{"compound": "(001)-oriented HgC4N3H5Cl2 surface", "space_group": "P21/m", "system": "outermost layer H, subsurface C and 2 H, from the bulk band edges", "method": "HSE", "surface ionization energy [eV]": 6.4}
{"compound": "GeS2", "space_group": "P42/nmc", "system": "(001) surface, ending in S over Ge, from the bulk band edges", "method": "HSE", "surface ionization energy [eV]": 6.4}
{"compound": "(010)-oriented beta-tin selenide surface", "system": "outermost layer Sn, subsurface Se, from the bulk band edges", "method": "r2SCAN+rVV10", "surface ionization energy [eV]": 4.3, "lab value": "SnSe (orthorhombic (GeS-type, Pnma)): surface ionisation energy = 4.92 eV ((100) face, XPS secondary cut-off)"}
{"compound": "RbAg3Te2", "space_group": "C2/m", "system": "(010) surface, ending in RbAg3Te2 over RbAg3Te2, from the bulk band edges", "method": "HSE", "surface ionization energy [eV]": 4.5}
{"compound": "(100)-oriented Ca2Ge2InLi surface", "space_group": "Pnma", "system": "outermost layer LiCa, subsurface CaIn, from the bulk band edges", "method": "r²SCAN", "surface ionization energy [eV]": 2.2}
{"compound": "SrZnO2", "space_group": "Pnma", "system": "(102) surface, ending in O over ZnO, Zn and O, from the bulk band edges", "method": "r²SCAN", "surface ionization energy [eV]": 5.6}
{"compound": "In5As3Se3", "space_group": "P31m", "system": "(10-10) surface", "method": "r²SCAN", "surface ionization energy [eV]": 5.6}
{"compound": "(001)-oriented Br4I2K2Ti surface", "space_group": "C2/m", "system": "film thickness 12.5 Å", "method": "r²SCAN", "surface ionization energy [eV]": 6.3}
{"compound": "TlTmTe2", "space_group": "R-3m", "system": "(0001) surface, ending in half a plane of Tl over Te, from the bulk band edges", "method": "HSE", "remark": "4f levels left out", "surface ionization energy [eV]": 3.2}
{"compound": "(0001)-oriented F6MgPd surface", "space_group": "R-3", "system": "outermost layer a half-occupied layer of Mg, subsurface 3 F, from the bulk band edges", "method": "HSE", "surface ionization energy [eV]": 11.9}
{"compound": "(001)-oriented MnO4SiZn surface", "space_group": "Cmcm", "system": "outermost layer a half-occupied layer of Mn, subsurface O, from the bulk band edges", "method": "r2SCAN+U", "surface ionization energy [eV]": 5.5}
{"compound": "Mg2VN3", "space_group": "C2/c", "system": "(110) surface, ending in Mg over N and Mg, from the bulk band edges", "method": "HSE", "surface ionization energy [eV]": 3.7}